Computed values

crystal & symmetry & system & theory & computed electronic band gap [eV] & measured \\
\hline
MgCN$_2$ & P6$_3$/mmc & - & PBEsol & 3.55 & - \\
LaWN$_3$ & P2$_1$/m & with the lattice vectors of YWN$_3$ & HSE06 & 2.15 & unstrained LaWN3 (R3c): band gap = 1.2 eV (powder) \\
CuAuIn2 & Amm2 & - & r2SCAN & 0.00 & - \\
BaAl$_2$O$_4$ & Ama2 & - & revPBE0 & 6.48 & BaAl2O4 (P63): optical gap = 6.5 eV (roughly, at 10 K, by ultraviolet excitation spectroscopy, on a powder) \\